First-principles data

At the r2SCAN+U level, K2Fe6O9 (P-1) shows a magnetization M of 0.00 Bohr magnetons per atom. At the DFT (r2SCAN) level, Ca3Pa2Si10 (R-3m) shows an average volume per atom of 21.6 Å³ per atom. At the MACE-MPA-0 (machine-learned potential) level, Ti2InB (P63/mmc) shows a ΔE_f of -0.40 eV per atom. According to r2SCAN+rVV10, LiGaGeS4 (I-4) has a mass per unit volume of 3.07 g cm⁻³, a formation energy ΔE_cp relative to the most competing phases of 0 meV/atom and a cohesive energy E_c of 3.85 eV per atom. At the r2SCAN+U level, CoFeO2 (I41/amd) shows an average volume per atom of 10.0 Å³ per atom. According to r2SCAN+D4, SbSeBr (Pnma) has an average volume per atom of 29.4 Å³ per atom. At the DFT (PBE) level, Li2WO4 (Fddd) shows a magnetization M of 0.00 Bohr magnetons per atom. At the PET-MAD-S 1.6+D3(BJ) (machine-learned potential) level, AlN shows an average lattice thermal conductivity at 300 K of 296.6 W/mK, a lattice thermal conductivity perpendicular to the c axis at 300 K of 297.8 W/mK, a lattice thermal conductivity in the c direction at 300 K of 294.3 W/mK and a κ_l,avg (300 K, no isotope scattering) of 297.0 W/mK. Measurements on it find a thermal conductivity of 285 W/(m K) (hexagonal), a thermal conductivity of 180 W/(m K) (wurtzite, ceramic) and a thermal conductivity of 170 W/(m K) (packaging material). According to r2SCAN+rVV10, inverse perovskite Sr3SbN has a mass per unit volume of 4.81 g cm⁻³, a formation energy ΔE_cp relative to the most competing phases of -105 meV/atom and a cohesive energy E_c of 3.85 eV per atom. According to DFT (PBE), VOBr (Pmmn) has a magnetisation μ_0M of 0.38 T, a Fermi-level spin polarization magnitude of 100 % and a ferromagnetic stabilization energy relative to the lowest competing magnetic order of 0.0 meV per magnetic atom. At the r2SCAN, averaged at 300 K level, CaMg2As2 (P-3m1) shows an avg. m_h* of 0.43 mₑ. According to SevenNet-l3i5 (machine-learned potential), AlAs (-3% uniaxial deformation along [110]) has an average volume per atom of 23.2 Å³ per atom. Experiment gives unstrained AlAs (F-43m) a volume of 22.67 Å³/atom (diffraction).